orthorhombic rhodium(III) sulfide in Pbcn, No. 60 / RPBE / ΔHf -0.38 eV atom⁻¹ [expt.: formation enthalpy -243 kJ/mol, or -0.504 eV/atom (orthorhombic, 298 K)]
orthorhombic Mo2TiVO8 in Cmmm, No. 65 / HSE06 hybrid DFT (remark: not the ground state) / ΔHf -2.38 eV atom⁻¹
tetragonal LaRuSiF in P4/nmm, No. 129 / r2SCAN meta-GGA / ΔHf -2.08 eV atom⁻¹
orthorhombic GdNiSn in Pnma, No. 62 / r2SCAN meta-GGA / ΔHf -0.65 eV atom⁻¹
tetragonal TiPtPd2 in P4/mmm, No. 123 / DFT-LDA / ΔHf -0.77 eV atom⁻¹
WSe2 in R-3m / DFT-LDA / ΔHf -0.29 eV atom⁻¹ [expt.: WSe2 (P63/mmc): formation enthalpy -185.3 kJ/mol, or -0.6402 eV/atom (298 K)]
orthorhombic RbInO in Cmcm, No. 63 / r2SCAN meta-GGA / ΔHf -1.23 eV atom⁻¹
In5Ge in Cmmm / r2SCAN meta-GGA / ΔHf 0.10 eV atom⁻¹
trigonal NaAlSe2 in P-3m1, No. 164 / DFT-LDA / ΔHf -1.04 eV atom⁻¹
rhombohedral K2U3SnS8 in R3m, No. 160 / r2SCAN+rVV10 / ΔHf -1.50 eV atom⁻¹
tetragonal Ag4GaTe5 in I4/m, No. 87 / r2SCAN+rVV10 / ΔHf -0.08 eV atom⁻¹
monoclinic NaInSiO3 in Cc, No. 9 / r2SCAN meta-GGA / ΔHf -2.22 eV atom⁻¹
tetragonal tungsten triselenide in P4/mbm, No. 127 / DFT-LDA (remark: doubtful: it includes the strain energy of another functional's geometry) / ΔHf 0.20 eV atom⁻¹
Ta2NbOs in Fm-3m / r2SCAN meta-GGA / ΔHf -0.36 eV atom⁻¹
trigonal Tl3PbMn2Cl9 in P-3m1, No. 164 / r2SCAN+U+rVV10 / ΔHf -1.37 eV atom⁻¹
tetragonal NaCuO in I4/mmm, No. 139 / r2SCAN meta-GGA / ΔHf -1.10 eV atom⁻¹
Ta2.25Nb0.75B4 in Immm, No. 71, random solid solution / r2SCAN meta-GGA / ΔHf -0.83 eV atom⁻¹
MnPd15Se32 in P1 / r2SCAN+rVV10 / ΔHf -0.32 eV atom⁻¹
orthorhombic NiPd4Se in Cmmm, No. 65 / DFT (PBEsol) / ΔHf -0.06 eV atom⁻¹
hexagonal Sc4GeN3 in P6_3/mmc, No. 194 / r2SCAN meta-GGA / ΔHf -1.83 eV atom⁻¹
BaSr2SnO in P4/mmm / HSE06 hybrid DFT / ΔHf -1.52 eV atom⁻¹
rhombohedral FeAu2CrO4 in R-3m, No. 166 / r2SCAN+U / ΔHf -1.33 eV atom⁻¹
trigonal ordered SnS0.8Se1.2 in P3m1, No. 156 / rev-vdW-DF2 / ΔHf -0.40 eV atom⁻¹
C28H36N12 in P-1 / r2SCAN+rVV10 / ΔHf 0.04 eV atom⁻¹